| formula | symmetry | system | theory | cell volume per atom [Å3/atom] | measured |
|---|---|---|---|---|---|
| LuCuSi | P-6m2 | - | r²SCAN | 17.3 | LuCuSi (P63/mmc): volume 17.33 Å³/atom (diffraction) |
| UNiSb2 | P4/nmm | - | r2SCAN+rVV10 | 21.9 | - |
| tetragonal SrZrO3 | - | - | PBEsol | 13.7 | SrZrO3 (Pnma): volume 13.79 Å³/atom (diffraction) |
| V3GeN | Cmcm | - | r²SCAN | 11.7 | - |
| In2TeSe | P6_3mc | - | rev-vdW-DF2 | 33.2 | - |
| SnPb3Se4 | Pm-3m | - | PET-OMAD-S (machine-learned potential) | 27.9 | - |
| KPb2 | Imma | - | PBEsol | 35.1 | KPb2 (P63/mmc): volume 34.44 Å³/atom (diffraction) |
| GeReF8 | C2221 | - | r²SCAN | 15.6 | - |
| Ta4ReSb4 | I4/m | - | r²SCAN | 21.6 | - |
| Nb2WCN2 | P3m1 | - | PBEsol | 10.6 | - |
| PrBr3 | P6_3/m | - | r2SCAN+rVV10 | 30.3 | volume 29.59 Å³/atom (diffraction) |
| In2PAs | P-4m2 | - | PET-OMAD-S (machine-learned potential) | 26.8 | - |
| PtCoO2 delafossite | - | +4.5% (0001) biaxial strain | PBE+U | 11.3 | - |
| LiCoGa2 | Fm-3m | - | r²SCAN | 12.2 | - |
| zinc-blende GaAs | F-43m | - | Tersoff (force field) | 22.6 | volume 22.59 Å³/atom (diffraction) |
| TaWMo2 | Fm-3m | - | PBEsol | 15.9 | - |
| (S2Cl2)(POCl3) | P1 | - | PBE+D3 | 28.2 | - |
| CsBaIr | Pnma | - | PBE | 35.2 | - |
| YSF | P63/mmc | - | r²SCAN | 19.8 | volume 19.88 Å³/atom (diffraction) |
| Cs2TeO3 | P-3 | - | r²SCAN | 26.6 | - |
| NbP4 | C2/c | - | r²SCAN | 17.4 | - |
| TlAgV2O6 | C2/c | - | PBE | 16.6 | volume 15.63 Å³/atom (diffraction) |
| LiMgCdIn | F-43m | - | r²SCAN | 20.5 | - |
| YNiAl4Si2 | R-3m | - | PBE | 18.3 | - |